{"compound": "MgGa6Sn", "space_group": "P4/mmm", "method": "r2SCAN meta-GGA", "volume [Å³ per atom]": 19.2}
{"compound": "Ba2Ge3", "space_group": "Cmcm", "method": "r2SCAN meta-GGA", "volume [Å³ per atom]": 30.1}
{"compound": "Cs2Cu3PdF12", "space_group": "R-3m", "method": "r2SCAN+U", "volume [Å³ per atom]": 15.9}
{"compound": "YGaF6", "space_group": "Fm-3m", "method": "r2SCAN meta-GGA", "volume [Å³ per atom]": 16.7}
{"compound": "Hf2TlC", "space_group": "P63/mmc", "method": "r2SCAN meta-GGA", "volume [Å³ per atom]": 17.8}
{"compound": "Zr11Co4In9", "space_group": "Cmmm", "method": "r2SCAN meta-GGA", "volume [Å³ per atom]": 20.0}
{"compound": "Fe6RuIr", "space_group": "P-3m1", "system": "periodic 2/2 multilayer", "method": "SevenNet-0 (machine-learned potential)", "volume [Å³ per atom]": 12.0}
{"compound": "ScGa2AlN4", "space_group": "Pmm2", "system": "+2% uniaxial strain along [100]", "method": "DFT (PBEsol)", "volume [Å³ per atom]": 11.9}
{"compound": "K2Ni2C6O15", "space_group": "R-3c", "method": "r2SCAN+U", "volume [Å³ per atom]": 13.2}
{"compound": "LaGdY2Bi2", "space_group": "C2/m", "method": "DFT (PBEsol)", "volume [Å³ per atom]": 29.0}
{"compound": "LaBiSnO6", "space_group": "Pna21", "method": "r2SCAN+rVV10", "volume [Å³ per atom]": 13.9}
{"compound": "Zr2Ni2Sn", "space_group": "Cmmm", "method": "r2SCAN meta-GGA", "volume [Å³ per atom]": 17.6, "measured": "Zr2Ni2Sn (P4/mbm): volume = 17.05 Å³/atom (diffraction)"}
{"compound": "Ru4CuGa5", "space_group": "P4/mmm", "method": "r2SCAN+SOC", "volume [Å³ per atom]": 13.4}
{"compound": "NaPa3O8", "space_group": "Pm-3m", "method": "HSE06 hybrid DFT", "volume [Å³ per atom]": 12.6}
{"compound": "HfRh", "space_group": "Pm-3m", "method": "r2SCAN+rVV10", "volume [Å³ per atom]": 17.0, "measured": "volume = 16.80 Å³/atom (diffraction)"}
{"compound": "Gd11BiAl20O48", "space_group": "F222", "method": "r2SCAN meta-GGA", "volume [Å³ per atom]": 11.1}